First-principles data

InSn2 (C2/m) was studied in HSE06, where its calculated energy gap equals 0.0 eV.

RuAgZn (P4/nmm) was studied in r²SCAN, where its bulk modulus B equals 147 GPa.

Within G0W0@r2SCAN, ordered Mg0.5Zn0.5O (P4/mmm) (start: r²SCAN) is found to have a minimum direct G0W0 band gap (r2SCAN starting point) of 5.49 eV and a ΔEg (direct minus fundamental, G0W0 from r²SCAN) of 1.30 eV. Experiment gives Mg0.5Zn0.5O (alloy, P63mc) a band gap of 4.5 eV (film).

Sr2NiSb2 (C2/m) was studied in r2SCAN+rVV10, where its reflection dip wavelength λ_dip equals 430 nm and its reflectance at the dip equals 29 %.

Sr5Pd2Ag2 (Cmce) was studied in r²SCAN, where its formation energy per atom equals -0.4 eV atom⁻¹.

Within r²SCAN, ordered Hf0.75Zr0.25Ir3 (P4/mmm) is found to have a density of states at the Fermi level with spin-orbit coupling of 0.67 per eV per atom and a cohesive energy including spin-orbit coupling of 7.10 eV atom⁻¹.

NiSnTe (Pca2_1) was studied in r²SCAN, where its density of states at the Fermi level with spin-orbit coupling equals 0.20 per eV per atom.

pyrite-type PtP2 (Pa-3) was studied in LDA, where its average volume per atom equals 15 Å³ per atom. In the lab, PtP2 (Pa-3) shows a volume of 15.40 Å³/atom (diffraction).

Ba3VO6 (Cmc21) was studied in r²SCAN, where its C11 equals 79.7 GPa, its C12 equals 30.3 GPa, its C13 equals 45.9 GPa, its C22 equals 62.8 GPa, its C23 equals 44.3 GPa and its C33 equals 84.9 GPa.

Within PBEsol+D3(BJ)-ATM, zinc hexafluorostannate (Fm-3m) is found to have a static dielectric constant of 6.

Within r2SCAN+rVV10, Ba2NiRh (R3m) is found to have a fractional change in magnetic moment per fractional change in volume of -1.21 and an inverse volume compressibility of 17.7 GPa.

The (11-3) surface of ScNi3Si2 (C2/m) was studied in RPBE, where its adsorption energy of atomic hydrogen at the GGA-RPBE level equals -0.579 eV, its ΔE_ads(CO) at the RPBE level equals -1.51 eV and its ΔE_H* − ΔE_CO* from RPBE equals 0.93 eV.

Within HSE06+D3, Ga3Se2S (P3m1) (-0.75% biaxial strain in the (0001) plane) is found to have a calculated energy gap of 2.2 eV.

Within r2SCAN with HSE06 band edges, interstitial Li in UO3 (Pm-3m) (in equilibrium with the phases into which the crystal would decompose) (remark: The perfect crystal gains by a distortion that a defect or a carrier set off in another calculation, so it is probably unstable at 0 K, and these numbers are for the undistorted form) is found to have a formation energy with the Fermi level at midgap of -0.33 eV.

Ca2CrSbO6 (P21/m) was studied in r2SCAN+U, where its C11 equals 275 GPa, its C12 equals 104 GPa, its C13 equals 126 GPa, its C22 equals 321 GPa, its C23 equals 102 GPa and its C33 equals 292 GPa.

Within r2SCAN+rVV10, amorphous SiB0.887 (density 2.150 g/cm³) (remark: a learned potential made the glass) is found to have a Young's modulus E of 138.946 GPa, an average coordination number of 4.777, an average nearest-neighbor bond length of 2.062 angstrom, a ΔEf of 0.317 eV atom⁻¹ and a mean normal stress (positive in compression) of -4.653 GPa.